Computed values

With HSE06, we obtain for zirconium nitride chloride in R-3m, no. 166 a theoretical band-gap energy of 2.75 eV. As measured, it has a band gap of 3.0 eV.
Calculations on AlB2-type magnesium diboride (pressure: 5 GPa) with PBEsol yield a ρ(300 K) of 5.2 micro-ohm cm. In experiments on MgB2 (AlB2 type, P6/mmm) at ambient pressure, the resistivity is 10 μΩ cm (300 K, clean sample).
Calculations on KCuCr<sub>2</sub>Se<sub>4</sub> in C2, no. 5 with r2SCAN yield a density of 5.21 g/cc, an energy relative to the most stable decomposition products of 57 meV/atom and an energy of cohesion of 3.55 eV per atom.
With r²SCAN+rVV10, we obtain for Pb<sub>2</sub>I<sub>3</sub>Br in P2<sub>1</sub>/m, no. 11 a net magnetization of 0.00 μB per atom.
With r²SCAN, we obtain for GaAs–5% GaP solid solution with 10^16.87 cm⁻³ Be doping, grown at 720 °C (anion share 0.4) a log10 p (cm^-3) of 16.85.
Calculations on NiVO(PO<sub>4</sub>) in C2/m, no. 12 with r²SCAN+U yield a largest atomic magnetic moment of 1.72 μ_B, a spontaneous magnetization of 0.27 T and an energy of the lowest non-ferromagnetic order relative to the ferromagnetic state of -14 meV per magnetic atom.
Calculations on PbMgO<sub>3</sub> in R-3, no. 148 with r2SCAN yield a density of 7.61 g/cc, an energy relative to the most stable decomposition products of 20 meV/atom and an energy of cohesion of 4.38 eV per atom.
With PBE, we obtain for Mn<sub>2</sub>O<sub>3</sub>(TeO<sub>3</sub>) in P31m, no. 157 a density of 5.34 g/cc, an energy relative to the most stable decomposition products of 22 meV/atom and an energy of cohesion of 4.65 eV per atom. Measurements on Mn2O3(TeO3) (trirutile, P42/mnm) find a density of 5.72 g/cm³ (powder, X-ray density).